CdZnSe2 (P-4m2); PBEsol; lowest optical phonon frequency at Γ (imaginary shown as negative): 52.47 cm^-1; κ_l,avg (300 K): 7.244 W/mK; phonon thermal conductivity perpendicular to the c-axis at 300 K: 7.382 W/mK; phonon thermal conductivity along the c-axis at 300 K: 6.968 W/mK; mean phonon thermal conductivity κ_ph at 300 K, excluding phonon-isotope scattering: 7.417 W/mK
Hf2Ge (I4/mcm), at 3 GPa; PBEsol; atomic volume: 18.4 Å3/atom
2H-carborundum (P6_3mc), under biaxial strain of +0.8% in the (0001) plane; PBE+D3(BJ); atomic volume: 10.6 Å3/atom; vs experimental value: unstrained SiC (P63mc): volume 10.34 Å³/atom (diffraction)
KO3Br (R3m), at 1.5 GPa; r²SCAN (remark: doubtful); length of lattice vector c: 7.925 Å; vs experimental value: KO3Br (R3m) at ambient pressure: a = 6.011, c = 8.152 Å
AlHTe (Pmn2_1); a learned potential, which relaxed it where DFT didn't; MLIP-relaxed volume: 24.30 Å3/atom; formation energy ΔE_f predicted by a machine-learned interatomic potential (MLIP) for its own relaxed structure: -0.297 eV per atom; energy above hull after MLIP-only relaxation: 51 meV atom⁻¹
alpha-NiS (P63/mmc), -2.4% uniaxial strain along [1-100], other dimensions held; PBEsol; room-temperature resistivity: 37.8 μΩ-cm
lithium zinc orthophosphate (Pna2_1); DD-r²SCANH with spin-orbit coupling; theoretical E_gap: 8.70 eV
Al16Co7Li6 (Fm-3m), wavelength: 633, thickness: 10; PBEsol, for the best-conducting or the mean polarisation (remark: above a zero of ε1 at 1.85 eV that is too damped to count); energy of the lowest-lying plasmon mode for the most conducting or the mean polarization: 16.92 eV
SrZn5 (P6/mmm); PBEsol; atomic volume: 17.8 Å3/atom; vs experimental value: SrZn5 (Pnma): volume 19.59 Å³/atom (diffraction)
CuRuTa2 (P4mm); PET-OMAD-S (machine-learned potential); lowest optical phonon frequency at Γ (imaginary shown as negative): 128.1 cm^-1
Pb2MnTeO6 (Fm-3m); r²SCAN+U; calculated density: 8.66 g/cm^3; energy above the lowest-energy combination of other phases: 27 meV atom⁻¹; vs experimental value: density 8.643 g/cm³ (cubic, single crystal, X-ray density)
Zn5TmLi3 (P-3m1); r²SCAN (remark: 4f moments left out); net magnetic moment μ: 0.00 μB per atom